First-principles data

r2SCAN+rVV10 run on Y5CoSb2 in Pnma finished: average volume per atom = 26.3 Å3/atom
DFT-PBEsol run on β-Ga2O3 in C2/m, -1.5% biaxial strain parallel to (010) finished: average volume per atom = 10.3 Å3/atom [measured: unstrained Ga2O3 (C2/m): volume = 10.44 Å³/atom (273 K, diffraction)]
DFT (r2SCAN) run on GaCo3Ge2 in P6/mmm finished: average volume per atom = 13.7 Å3/atom
r2SCAN+U run on KTi8O16 in P-1 finished: average volume per atom = 12.3 Å3/atom